First-principles data

With HSE06, we obtain for AgAlSe2O6 [#33] a theoretical direct band gap of 5.00 eV and a theoretical electronic band gap E_g with SOC included of 4.72 eV.
Calculations on Fe3Lu2O7 [#58] with HSE06 yield a theoretical direct band gap of 0.85 eV.
Calculations on Bi4O7 [P-1] with HSE06 yield a theoretical direct band gap of 2.29 eV. Experiment gives it a band gap of 1.82 eV (powder, UV-vis diffuse reflectance).
Calculations on Li3TeSe3Cl [#160] with HSE06 yield a theoretical direct band gap of 2.75 eV, a theoretical electronic band gap E_g with SOC included of 2.54 eV and a theoretical minimum direct band gap with spin-orbit coupling of 2.72 eV.
Calculations on K3La(BO3)2 [Pnnm] with HSE06 yield a theoretical direct band gap of 4.69 eV and a theoretical electronic band gap E_g with SOC included of 4.69 eV.
Calculations on SrLaNb2O3N3 [P1] with HSE06 yield a theoretical direct band gap of 2.92 eV, a theoretical electronic band gap E_g with SOC included of 2.81 eV, a ρ of 6.29 g/cm^3 and an energy above the convex hull of competing phases of 17 meV per atom.
With HSE06, we obtain for ZrCu4Te4 [#215] a theoretical direct band gap of 2.28 eV.
With HSE06, we obtain for PuCe2Li3S6 [#12] a theoretical direct band gap of 2.56 eV.